formula  symmetry  system  functional  remark  result  observed
orthorhombic Zr2Ni2In  Cmmm  -  r²SCAN  -  Zr 4d electron count per atom (filled states) 3.1; occupied Zr 4d band center relative to the Fermi level -2.29 eV; Ni 3d electron count per atom (filled states) 8.8; occupied Ni 3d band center relative to the Fermi level -2.35 eV; In 5s electron count per atom (filled states) 1.2; occupied In 5s band center relative to the Fermi level -6.02 eV  -
MnCoGa2  I4/mmm  -  r2SCAN+SOC  -  mL(Mn) with spins along the c direction 0.013 μB; mL(Co) with spins along the c direction 0.050 μB; orbital magnetic moment of manganese with spins along the a axis 0.011 μB; orbital magnetic moment of cobalt with spins along the a axis 0.063 μB  -
monoclinic Sb3Te2S2  C2/m  -  r2SCAN+rVV10  -  DOS at EF with SOC 0.25 per eV per atom  -
tetragonal ZnGa2S4  P-42m  -  r²SCAN  -  hole effective mass in the ab plane 0.77 m_0; hole effective mass along c 1.3 m_0  -
monoclinic Tm2CoGe2  C2/m  -  r²SCAN  4f moments left out  d(log moment)/d(log volume) 9.35; bulk modulus (K) 99.8 GPa  -
monoclinic CoCuAl5  Cm  -  PBEsol  -  ΘD (elastic) 419.1 K  -
TaMo2Te6  C2/m  -  r2SCAN+rVV10  -  min. interlayer contact length 3.89 Å  -
amorphous silicon aluminum oxynitride (Si0.71Al0.29O0.742N0.742)  -  -  r2SCAN+rVV10  a learned potential made the glass  mass density ρm 2.869 g/cm³; modulus of elasticity in tension 174 GPa; average cation coordination number 4.07; average bond length 1.740 Å; formation energy -2.00 eV atom⁻¹  -
orthorhombic TaAl2  Pnma  -  r²SCAN  -  shear elastic modulus 96.3 GPa; modulus of elasticity in tension 238 GPa; Poisson's ratio ν 0.24; mass per unit volume 8.13 g/cm³; bulk modulus (K) 150 GPa; universal anisotropy factor AU 0.28  -
tetragonal Cs2TlFeO4  I-4  -  r2SCAN+U  -  splitting between the top valence band and the next same-spin band 0.12 eV  -
orthorhombic VPd4Pt3  Immm  -  r²SCAN  -  electronic density of states at the Fermi level N(EF) 1.00 per eV per atom  -
monoclinic Ra2Cu(PO4)2  C2/m  -  r2SCAN+U  -  net magnetic moment μ 0.00 Bohr magnetons per atom  -
A15 Ti3Au  -  Mo atom occupying a Ti lattice site, site fraction 1/24  r²SCAN  -  length of lattice vector a 5.079 Å; average nearest-neighbor distance at the 14-coordinate dopant site 2.942 Å; atomic volume change ΔΩ/Ω0 -0.300 %  -
YAB (YAl3B4O12)  R32  at 8 GPa  PET-OMat-S (machine-learned potential)  -  atomic volume 8.9 A^3/atom  YAl3B4O12 (R32) at ambient pressure: volume = 9.03 Å³/atom (diffraction)
YCo3Ni2  Cmmm  (221) surface  r²SCAN  -  WF 3.97 eV  -
tetragonal CoPd3  P4/nmm  -  MS0  -  mean density of states in a window of roughly ±0.2 eV centred on EF 1.219 states/eV per atom; spin polarization near the Fermi level -54.17 %; largest local spin magnetic moment μ_spin 2.057 μB  CoPd3 (phase not stated): ordered moment = 2 μB (for Co, neutron diffraction)
orthorhombic WMo2  Fmmm  -  r²SCAN  -  CIE L* 81; CIELAB a* (+ red, − green) 1; b* 0.00; C* (CIELAB color) 1  -
Cd4TeSeS2  I-42m  -  Boltzmann equation in r2SCAN+rVV10  -  wave-like tunneling fraction of the lattice thermal conductivity at 300 K from the Boltzmann transport equation with r2SCAN 2.12 %; anisotropy factor κ_lat(max)/κ_lat(min) at T = 300 K from the BTE with the r2SCAN meta-GGA 1.12; minimum over directions of the lattice thermal conductivity κl at 300 K from r2SCAN Boltzmann transport 3.90 W/(m·K); mean relative phonon linewidth at 300 K (BTE, r2SCAN) 2.15 %; direction-averaged lattice thermal conductivity κL at 300 K from dispersion-corrected r2SCAN 4.21 W/(m·K)  -
hexagonal Y3PdPt2In3  P-62m  -  r²SCAN  -  wavelength at the reflectance minimum 400 nm; R at the reflectance dip 43 %  -
BaIn2Sb2  P63/mmc  -  r2SCAN+rVV10  -  ε′(633 nm) 21; imaginary part of the relative permittivity at 633 nm 12  -
triclinic ZrS2IBr  P-1  atomically thin sheet, 1L  r2SCAN+D3(BJ)  -  cleavage energy Ecl 0.22 J/m^2  -
tetragonal In4GaAl3Sb8  I-4m2  -  PET-MAD-S 1.6+D3(BJ) (machine-learned potential)  -  bulk modulus B 47 GPa  -
Ba3Mn2HfO9  P63/mmc  -  r2SCAN+U  -  electron effective mass mn* (density of states) 30 m_0; effective conduction band density of states (300 K) 4.2e+21 cm^-3; E(next same-spin CB) − E(lowest CB) 0.00 eV; mh* 2.2 m_0; hole density-of-states effective mass 2.0 m_0; VB effective density of states at 300 K 7.2e+19 cm^-3  -
YZr2Sn  Cmcm  -  r²SCAN  -  ρλ product along the least favorable axis 194 ×10⁻¹⁶ Ω m²  -
trigonal CsVSbI6  P312  -  r2SCAN+U+rVV10  -  Curie–Weiss temperature -2.8 K  -
Ba4AuZn2  Cmcm  -  r²SCAN  -  calculated Eg^SOC 0.00 eV  -
ErCrO4  I41/a  -  r2SCAN+U  -  vibrational free energy F_vib at T = 50 K 71 meV atom⁻¹; vibrational free energy F_vib at T = 100 K 69 meV atom⁻¹; vibrational free energy F_vib at T = 200 K 60 meV atom⁻¹; vibrational free energy F_vib at T = 298 K 44 meV atom⁻¹; vibrational free energy F_vib at T = 600 K -41 meV atom⁻¹; vibrational free energy F_vib at T = 1000 K -208 meV atom⁻¹  -
tetragonal Fe4Ni15Si  P4/mmm  -  r²SCAN  the magnetic order is undecided  maximum local magnetic moment 3.22 μB; spontaneous magnetization 1.20 T; magnitude of the spin polarization at the Fermi level 54 %; ferromagnetic stabilization energy relative to the lowest competing magnetic order 3 meV per magnetic atom  -
monoclinic BaGeS2  P21/c  -  r2SCAN+rVV10  -  calculated direct gap Eg^dir 2.17 eV  -
In3P2As  P-3m1  +1% uniaxial strain along [0001], other dimensions held  r²SCAN  -  calculated energy gap 0.00 eV  -
orthorhombic CaLaGaSi  Amm2  Ge atom occupying a Si lattice site, site fraction 1/7  HSE12s  -  mean density of states in a window of roughly ±0.4 eV centred on EF 0.402 states/eV per atom  -
monoclinic ordered Ge0.625Si0.375  Pm  +3.6% (001) biaxial strain  MACE-MPA-0 (machine-learned potential)  -  lowest Γ-point phonon frequency excluding acoustic modes (imaginary reported as negative) 78.67 cm⁻¹  -